Simulation summary

FeRh2S4 (Fd-3m) / r²SCAN / calculated band-gap energy 0.27 eV
monoclinic ordered CdSnP1.5Sb0.5 (C2), +3% biaxial strain in the (010) plane / HISS / calculated band-gap energy 0.94 eV
monoclinic potassium molybdenum chloride KMoCl5 (C2/c) / HSE06 / calculated band-gap energy 1.72 eV
monoclinic Zr2ON2 (Cc) / HSE06 / calculated band-gap energy 3.15 eV
Ni5CrO4(BO3)2 (Pmc21) / HSE06 / calculated band-gap energy 0.99 eV
monoclinic titanium tin fluoride TiSn6F16 (C2/c) / HSE06 / calculated band-gap energy 3.54 eV
orthorhombic AcTeCl (Pnma) / HSE06 / calculated band-gap energy 1.94 eV
cubic HfAu2Al intermetallic (Fm-3m) / LDA / calculated band-gap energy 0.00 eV
monoclinic AuP2O6 (C2/c) / HSE06 / calculated band-gap energy 2.63 eV
orthorhombic BiSbS3 (Pmn21) / HSE06+D3(BJ) / calculated band-gap energy 1.77 eV
In2Ga2PAs3 (P3m1), +3.6% uniaxial strain along [0001], other dimensions held / CAM-B3LYP / calculated band-gap energy 2.38 eV
triclinic zinc vanadium oxide Zn3V2O8 (P-1) / r²SCAN / calculated band-gap energy 2.78 eV; vs observed: Zn3V2O8 (Cmce): band gap 2.96 eV (powder, UV-vis absorption edge with integrating sphere)
orthorhombic C12H8INO2 (Fdd2) / HSE06 / calculated band-gap energy 2.54 eV
tetragonal SrCo2Sn2 intermetallic (I4/mmm) / BEEF-vdW / calculated band-gap energy 0.00 eV
tetragonal MnAuLi intermetallic (I4mm), spins up-up-down / r²SCAN / calculated band-gap energy 0.00 eV
hexagonal barium cerium nitride BaCeN2 (P63/mmc) / HSE06 / calculated band-gap energy 1.49 eV
Ga2Al3Sb5 (C2) / HSE06 / calculated band-gap energy 1.48 eV
Tl4SnS3 (P4/ncc) / HSE06 / calculated band-gap energy 0.80 eV
rhombohedral silver manganese vanadium sulfide Ag3Mn3VS8 (R-3m) / r²SCAN / calculated band-gap energy 0.00 eV
TbNi9In2 (P4/mbm) / r²SCAN (remark: 4f levels left out) / calculated band-gap energy 0.00 eV
BaSbAsO6 (P-31m) / r²SCAN / calculated band-gap energy 3.43 eV
tetragonal strontium europium manganese oxide SrEuMnO4 (I4mm) / HSE06 / calculated band-gap energy 0.00 eV
tetragonal YAg2Ga2 intermetallic (P4/nmm) / r²SCAN / calculated band-gap energy 0.00 eV
monoclinic ordered Cs2SiAs0.5P1.5 (Cm) / GW (G0W0@r2SCAN) / calculated band-gap energy 2.39 eV
hexagonal K4Na2SbBi (P-6m2), -1.2% uniaxial strain along [1-100] / evGW0@r2SCAN / calculated band-gap energy 0.88 eV
Na4SnS4 (P-421c) / r²SCAN / calculated band-gap energy 2.64 eV; vs observed: Na4SnS4 (tetragonal, second modification): band gap 3.25 eV
Ag(NH3)Br (P21/m) / GW (G0W0@r2SCAN) / calculated band-gap energy 4.34 eV
monoclinic Pd8SiTe2 (C2/m) / HSE06 / calculated band-gap energy 0.00 eV
rhombohedral calcium tin nitride CaSn2N2 (R-3m) / HSE06 / calculated band-gap energy 2.07 eV
triclinic lithium copper oxide Li7Cu6O12 (P-1) / r²SCAN / calculated band-gap energy 0.00 eV
monoclinic Ca2MnAsO6 (P21/m) / r2SCAN+U / calculated band-gap energy 1.57 eV
rhombohedral thallium copper fluoride Tl3CuF6 (R-3m) / r²SCAN / calculated band-gap energy 0.85 eV